Computed values

As measured, LaAlO3 (R-3c) has a thermal conductivity of 11.5 W/(m K) (295 K, dc heated bar).
Q: What does DFT (r2SCAN) give for lanthanum aluminum oxide (LaAlO$_3$) (Imma) (evaluated at temperature T = 300 K)?
A: The phonon thermal conductivity is 10 W m⁻¹ K⁻¹, the phonon thermal conductivity of the isotopically pure crystal is 10 W m⁻¹ K⁻¹, the lattice thermal conductivity at a crystallite size of 100 nm is 8.6 W m⁻¹ K⁻¹, the lattice thermal diffusivity (D$_{lat}$) is 3.6 mm²/s, the constant-volume heat capacity is 2.85 MJ/(m³ K) and the heat-capacity-weighted mean anharmonic linewidth relative to frequency (%) is 2.1.